Calculated properties

DFT-r2SCAN gives Mg2Cu3Zn (P6_3/mmc, #194) an unscreened free-carrier plasma energy ħω_p of 5.97 eV, a minimum Drude plasma frequency over polarization directions of 4.68 eV, a lowest plasmon energy of 11.78 eV, a plasmonic figure of merit −ε′/ε″ at 633 nm of 1.3, a solar absorptance αs (opaque) of 22 % and a visible transmittance T_vis at a film thickness of 10 nm of 28 %.

DFT-r2SCAN predicts that La2MgSiO6 (R-3, #148) has an energy above the ground-state hull of 38 meV per atom, a cohesive energy per atom of 6.57 eV/atom and a crystal density of 6.40 g/cc.

DFT-HSE06 gives AuInO2 (R-3m) a calculated band-gap energy of 1.06 eV.

DFT-r2SCAN predicts that Sc3Ru2Ge (P4/mmm, #123) (remark: metallic, and in good metals electrons carry most of the heat) has a K/μ of 2.06, a longitudinal wave velocity of 5.71 km/s, a transverse acoustic velocity of 3.10 km/s, an average elastic wave velocity vm of 3.46 km/s, a characteristic Debye temperature Θ of 401 K and a κph,min of 1.0 W/mK.

DFT-HSE06 gives LaPbSbO6 (P312, #149) (under an applied pressure of 20 GPa) a calculated lowest direct bandgap of 4.314 eV.

DFT-r2SCAN predicts that YNpO4(OH)2 (P-1, #2) has an effective mass of holes in a direction inclined at 9° to [01−1] of 1.4 m₀, a mh* (23° from a*) of 3.6 m₀ and an effective mass of holes in a direction inclined at 9° to [111] of 12 m₀.

r²SCAN+rVV10 predicts that Cd2OS (Pnma, #62) (remark: doubtful: it relaxed to a cell whose proportions differ from the given one's by over 8%) has a calculated band-gap energy of 0.69 eV.

DFT (LDA) gives wurtzite BP a cell volume per atom of 11.3 Å3/atom. As measured, BP (F-43m) has a volume of 11.77 Å³/atom (diffraction).

DFT-r2SCAN gives SrMgCu10 (Pmmm, #47) a modulus of elasticity in shear of 43 GPa and a Young's modulus of 114 GPa.

DFT-r2SCAN predicts that Y3CoCu (C2/m) has a modulus of elasticity in shear of 16.7 GPa, a Young's modulus of 45.0 GPa, a Poisson's ratio ν of 0.35, a crystal density of 5.43 g/cc, a bulk modulus −V(∂P/∂V) of 46.5 GPa and a universal elastic anisotropy index of 5.3.

DFT-r2SCAN gives a ScPdGa(101) slab (Pnma, #62) a surface energy of 1.31 J m⁻².

r²SCAN+rVV10 predicts that Ba4Fe2S4I5 (I4/m, #87) (temperature: 600 K) has a force from third-order IFCs as % of that from second-order IFCs at classical thermal displacements of 27, a 4ph percentage of the scattering rate of heat-carrying modes of 18 and a percentage contribution of tunneling to thermal conductivity of 28.

r²SCAN+D4 gives C3H8S2 (P2_1/c, #14) a crystal lattice energy of 65.9 kJ mol⁻¹.

DFT-r2SCAN gives YSc2Ni (Pnma, #62) a net magnetic moment μ of 0.20 μB/atom.

DFT-r2SCAN predicts that NdAsO4 (I41/a) has an absolute value of the nuclear quadrupole coupling constant of oxygen of 8.32 MHz and a maximum oxygen nuclear quadrupole resonance (NQR) frequency of 2.47 MHz.

DFT-HSE06 predicts that Cs2H2SSe (P-1, #2) (0% unlike-species pairs, P-1 ordering) (remark: doubtful: it includes the strain energy of another functional's geometry) has an energy per atom referenced to the P1 atomic arrangement of -2.453 meV per atom.